Calculations on the neutral La vacancy (next to 10 La and 2 Mg) in MgLa₇ [Fm-3m, cubic] (supercell of 32 atoms) with HISS yield an electronic density of states near the Fermi level (within about 0.4 eV) of 1.063 states/eV per atom. Calculations on VNi₂Si₃ [R3m, rhombohedral] with r2SCAN yield an electronic density of states near the Fermi level (within about 0.4 eV) of 0.501 states/eV per atom. Calculations on NbTaAl10 [P312] with r2SCAN yield an electronic density of states near the Fermi level (within about 0.4 eV) of 0.514 states/eV per atom. Calculations on Ti-site Zr (next to 4 Pt, 4 Ti and 4 Zn) in Ti₃Pt₂Zn [Pmma, orthorhombic] (1 of 12 replaced) with HSE06 yield an electronic density of states near the Fermi level (within about 0.4 eV) of 0.377 states/eV per atom and a spin polarisation near the Fermi level of 15.58 %. Calculations on LaW₂SiGeC [P4mm, tetragonal] with HSE06 yield an electronic density of states near the Fermi level (within about 0.4 eV) of 0.288 states/eV per atom, a frequency of the highest optical mode at Γ in the computed cell of 760.5 cm⁻¹ and a ΔH_mix relative to LaW₂Si₂C (P4/mmm) and LaW₂Ge₂C (P4/mmm) of -7.834 meV per atom. Calculations on the neutral Ti vacancy in TiRh₄Al₅ [P4/mmm, tetragonal] (supercell of 40 atoms) with r2SCAN yield an electronic density of states near the Fermi level (within about 0.4 eV) of 0.368 states/eV per atom. With PBEsol, we obtain for TiVN [P2₁/c, monoclinic] an electronic density of states near the Fermi level (within about 0.4 eV) of 0.617 states/eV per atom. With r2SCAN, we obtain for the neutral La vacancy (next to 2 N) in La₄NP₂Bi [Cmcm, orthorhombic] (supercell of 32 atoms) an electronic density of states near the Fermi level (within about 0.4 eV) of 0.196 states/eV per atom. Calculations on Y2Pt3ZnGa4 [P-4m2] with HSE06 yield an electronic density of states near the Fermi level (within about 0.4 eV) of 0.418 states/eV per atom. With LDA, we obtain for TaMoRu₂Si₂ [Pmm2, orthorhombic] (2/2 SL) an electronic density of states near the Fermi level (within about 0.4 eV) of 0.504 states/eV per atom. Calculations on Ge-site Zn in Sr₂NiGe [R3m, rhombohedral] (1 of 7 replaced) with PBEsol yield an electronic density of states near the Fermi level (within about 0.4 eV) of 0.828 states/eV per atom. Calculations on Si-site Bi in delta-FeAl₃Si₂ [Pbcn, orthorhombic] (1 of 8 replaced) with PBEsol yield an electronic density of states near the Fermi level (within about 0.4 eV) of 0.254 states/eV per atom. Calculations on orthorhombic LaTiO₃ [Pnma, orthorhombic] (strained +4.5% in shear between [010] and [001]) with PBEsol yield an electronic density of states near the Fermi level (within about 0.4 eV) of 0.450 states/eV per atom, an elastic strain energy of 5.447 meV per atom and a shear stress component of 3.255 GPa. With LDA, we obtain for Te-site S (site 1 of 2) in Sc₅BiTe₄ [C2/m, monoclinic] (1 of 12 replaced) an electronic density of states near the Fermi level (within about 0.4 eV) of 0.616 states/eV per atom. Calculations on Mg9In4 [I4/m] with r2SCAN+SOC yield an electronic density of states near the Fermi level (within about 0.4 eV) of 0.355 states/eV per atom. Calculations on Zr₂Si [Pnma, orthorhombic] (+2.4% isotropic strain within the (001) plane) with r2SCAN yield an electronic density of states near the Fermi level (within about 0.4 eV) of 0.807 states/eV per atom, an elastic strain energy of 12.58 meV per atom and a mean in-plane stress σ∥ (positive = tensile) of 4.310 GPa. With r2SCAN+SOC, we obtain for Pr-site Bi in KPrS₂ [R-3m, rhombohedral] (1 of 7 replaced) (remark: doubtful: the cells may be in different spin or electronic states, so their differences needn't come from the stated change) an electronic density of states near the Fermi level (within about 0.4 eV) of 0.154 states/eV per atom. With BEEF-vdW, we obtain for Ir-site Cu in TiIrCoAl [F-43m, cubic] (1 of 8 replaced) an electronic density of states near the Fermi level (within about 0.4 eV) of 0.478 states/eV per atom, a total spin magnetic moment of the cell of 6.069 Bohr magnetons and a largest local spin magnetic moment μ_spin of 1.024 Bohr magnetons. Calculations on Ba₂PrRuO₆ [I4/mmm, tetragonal] with PBEsol yield an electronic density of states near the Fermi level (within about 0.4 eV) of 0.607 states/eV per atom, a spin polarisation near the Fermi level of 0.08 % and a largest local spin magnetic moment μ_spin of 1.197 Bohr magnetons. When Ba2PrRuO6 (P21/c) is measured, the ordered moment is 2.2 μB (powder, for Pr, 7 K, neutron diffraction). Calculations on rutile-type RuO₂ with rVV10 yield an electronic density of states near the Fermi level (within about 0.4 eV) of 0.690 states/eV per atom. Calculations on PbGe₂ [Cm, monoclinic] with AM05 yield an electronic density of states near the Fermi level (within about 0.4 eV) of 0.120 states/eV per atom. With PBEsol, we obtain for TiNbSi₄ [C2/m, monoclinic] (+3% isotropic strain within the (001) plane) an electronic density of states near the Fermi level (within about 0.4 eV) of 0.447 states/eV per atom, an elastic strain energy of 18.51 meV per atom and a mean in-plane stress σ∥ (positive = tensile) of 6.782 GPa. With r2SCAN-L, we obtain for SiPdGe [Pnma, orthorhombic] an electronic density of states near the Fermi level (within about 0.4 eV) of 0.277 states/eV per atom. Calculations on Hf₆Zn₄InPb [I4/mmm, tetragonal] (+3% isotropic strain within the (001) plane) with r2SCAN yield an electronic density of states near the Fermi level (within about 0.4 eV) of 0.709 states/eV per atom and a mean in-plane stress σ∥ (positive = tensile) of 3.376 GPa. With vdW-DF3-opt1, we obtain for MgCu₉Sn₂ [R-3m, rhombohedral] an electronic density of states near the Fermi level (within about 0.4 eV) of 0.347 states/eV per atom. Calculations on Yb₂SnGe₂ [P4/mbm, tetragonal] with SG4 yield an electronic density of states near the Fermi level (within about 0.4 eV) of 0.395 states/eV per atom. With HSE06, we obtain for Y-site Lu in Mg₃Y₃Rh₂Zn [P31m, trigonal] (1 of 9 replaced) an electronic density of states near the Fermi level (within about 0.4 eV) of 0.532 states/eV per atom. With PBEsol, we obtain for LaY4Si2O12 [C2/m] an electronic density of states near the Fermi level (within about 0.4 eV) of 0.576 states/eV per atom, a shear modulus (VRH average) of 73.47 GPa, an isotropic Young's modulus in the Voigt–Reuss–Hill (VRH) scheme of 192.3 GPa, a frequency of the highest optical mode at Γ in the computed cell of 713.0 cm⁻¹, a Poisson's ratio (Voigt–Reuss–Hill average) of 0.308 and a longitudinal acoustic velocity (polycrystalline average) of 7.118 km s⁻¹. Calculations on Sn substituting for Al (8-fold site) in Ca3Ag2Al9 [C2/m] (1 in 18) with HSE06 yield an electronic density of states near the Fermi level (within about 0.4 eV) of 0.232 states/eV per atom. With HSE06, we obtain for W-site Sb (10-fold site) in NbWS₃Te [Pmm2, orthorhombic] (1 of 4 replaced) an electronic density of states near the Fermi level (within about 0.4 eV) of 0.270 states/eV per atom. Calculations on Al-site Ga in TiAlN₂ [I-42d, tetragonal] (1 of 8 replaced) with HSE06 (remark: doubtful: the cells may differ in a second way, such as a distortion that only some of them made, so their differences needn't come from the stated change) yield an electronic density of states near the Fermi level (within about 0.4 eV) of 0.169 states/eV per atom. Calculations on a neutral Ga-on-Zn antisite (site 1 of 3) in Sr2Zn4Ga3Ge [C222] (30-atom cell) with HISS yield an electronic density of states near the Fermi level (within about 0.4 eV) of 0.271 states/eV per atom.